Calculated properties

crystal  space group  system  method  mean atomic volume [Å³ per atom]  observed
PbPt2Te3  P3m1  -  PBE  26.7  -
rubidium hexafluorophosphate  R-3m  -  PBE  16.0  -
nickel titanium  I4/mmm  -  r2SCAN  13.4  TiNi (P21/m): volume = 13.69 Å³/atom (diffraction)
ordered Mg0.5Zn0.5Te  R3m  -  PBE  31.9  -
TlGeBr3  R3m  -  r2SCAN+rVV10  33.7  -
RbVO2F2  Amm2  -  r2SCAN  14.9  -
HgCdSeTe  P3m1  -  Stillinger-Weber (force field)  30.9  -
TaSbO4  C2/c  -  HSE06  13.2  TaSbO4 (Pnna): volume = 13.37 Å³/atom (diffraction)
fcc metallic lead  -  at 1 GPa  PBE  31.1  Pb (Fm-3m) at ambient pressure: volume = 30.32 Å³/atom (diffraction)
MgLaAsI2  P2/m  -  r2SCAN+rVV10  33.7  -
BaI4  P21/c  -  r2SCAN+rVV10  43.5  -
WTa  Pm-3m  -  PBEsol  16.5  -
trimanganese dinitride  I4/mmm  -  PBE  9.8  -
NiMn3  Fm-3m  -  r2SCAN  13.3  -
KTaO3  Pm-3m  -4.5% uniaxial strain along [001]  rVV10  12.6  unstrained KTaO3 (Pm-3m): volume = 12.69 Å³/atom (298 K, diffraction)
AlB2N3  I-4m2  +0.8% biaxial strain in the (001) plane  revPBE  7.6  -
LaAsTe  P21/m  -  r2SCAN+D4  28.9  LaAsTe (Pnma): volume = 28.05 Å³/atom (153 K, diffraction)
D022-TiGa3  I4/mmm  -  PBEsol  15.2  volume = 15.75 Å³/atom (diffraction)
Ta2Si2C3P2  P-3m1  -  r2SCAN+rVV10  12.9  -
MgLiF3  Imm2  -  r2SCAN  10.3  -
ZrPt2S6  P-31m  -  r2SCAN+rVV10  21.1  -
HfAlF7  P21  -  r2SCAN  11.6  -
ordered Cd0.5Hg0.5S  P-4m2  -  LDA  24.2  -
Pb3Pt3Y3Li  P3m1  no spin  r2SCAN  23.0  -
Ni2LuYSb2  P-4m2  -  LDA  19.4  -
Sn2NaRbP2  P-3m1  -  rev-vdW-DF2  28.4  -
magnesium aluminum oxide spinel  -  -  PBEsol  9.5  volume = 9.45 Å³/atom (diffraction)
C15 Mo2Zr  -  -  PET-OMAD-S (machine-learned potential)  17.8  volume = 18.20 Å³/atom (diffraction)
chalcopyrite zinc tin diphosphide  I-42d  -  HSEsol  22.2  -
iridium dioxide  P42/mnm  -  LDA  10.3  volume = 10.68 Å³/atom (diffraction)
Ta3Sb  Pm-3n  -  MS2  17.9  volume = 18.24 Å³/atom (diffraction)
PaH2  Fm-3m  -  PBEsol  11.9  -